Simulation summary

- tetragonal KBiTi2O6 (space group P4mm): DFT (PBEsol) atomic volume 12 Å³/atom
- rhombohedral Se (space group R-3m), at a pressure of 2 GPa: rVV10 atomic volume 25 Å³/atom [observed: Se (P21/c) at ambient pressure: volume = 29.25 Å³/atom (150 K, diffraction)]
- orthorhombic Fe2Co7Si3 (space group Immm): DFT (PBEsol) atomic volume 11 Å³/atom
- hcp Sc (space group P6_3/mmc): r2SCAN+rVV10 atomic volume 25 Å³/atom [observed: volume = 25.00 Å³/atom (diffraction)]
- orthorhombic NbCoMo4 (space group Cmm2), (001) plane strained biaxially by +2.4%: HSE06 hybrid DFT atomic volume 15 Å³/atom
- monoclinic ZnGePAs (space group Cm): DFT (PBEsol) atomic volume 21 Å³/atom
- tetragonal perovskite SnTiO3: PET-OMAD-S+D3(BJ) (machine-learned potential) (remark: doubtful: it relaxed to a cell whose proportions differ from the given one's by over 8%) atomic volume 12 Å³/atom
- KNa3In9 (space group Cmce): r2SCAN meta-GGA atomic volume 28 Å³/atom
- rhombohedral Pt2Sn5 (space group R-3m): HISS+SOC atomic volume 23 Å³/atom
- hexagonal Zr5MoC2N4 (space group P-6m2): PET-OMAD-S (machine-learned potential) atomic volume 12 Å³/atom
- C15H10BF2NO (space group P-1): r2SCAN+rVV10 atomic volume 9 Å³/atom
- hexagonal HfS2 (space group P6_3mc): r2SCAN+D3(BJ)-ATM atomic volume 23 Å³/atom
- hexagonal Li3Zn2Sn4 (space group P6_3/mmc): r2SCAN meta-GGA atomic volume 22 Å³/atom [observed: volume = 21.82 Å³/atom (293 K, diffraction)]
- WMn2In (space group P4/mmm): DFT-LDA atomic volume 14 Å³/atom
- monoclinic RbBaSiO3(OH) (space group P2_1): r2SCAN meta-GGA atomic volume 16 Å³/atom
- Pt0.254Co0.746 (space group Fm-3m), configurationally random alloy: r2SCAN meta-GGA atomic volume 12 Å³/atom
- tetragonal SrPtSi3 (space group I4mm), at a pressure of 5 GPa: MACE-MPA-0 (machine-learned potential) atomic volume 18 Å³/atom
- B2 PdAl (space group Pm-3m): MS2 atomic volume 14 Å³/atom
- tetragonal Ag3AuAl4 (space group P4/mmm): DFT (PBEsol) atomic volume 16 Å³/atom
- rhombohedral Rb4PaU3S8 (space group R-3m): r2SCAN+rVV10 atomic volume 28 Å³/atom
- yellow-phase RbSnI3: r2SCAN+rVV10 atomic volume 41 Å³/atom [observed: volume = 41.84 Å³/atom (diffraction)]
- monoclinic MgCu2Au6 (space group C2/m): r2SCAN meta-GGA atomic volume 16 Å³/atom
- orthorhombic EuScZn4 (space group Pmmm): r2SCAN meta-GGA atomic volume 19 Å³/atom
- PdAgAu2 (space group P4/mmm): r2SCAN meta-GGA atomic volume 17 Å³/atom